First-principles data

## Rb2Tl12Te7 (space group No. 147)
HSE results
net magnetization: 0.00 μ_B/atom

## ScOCl (space group No. 12)
rVV10 results
atomic volume: 18.2 Å^3/atom

## 6H-ZnS, (10-10) biaxial strain, ε = -2%
HSE results
atomic volume: 19.5 Å^3/atom
measured: unstrained ZnS (10-layer polytype, P63mc): volume 19.76 Å³/atom (diffraction)

## Ba3Sn2 (space group P43212)
HSE results
E_f: -0.74 eV atom⁻¹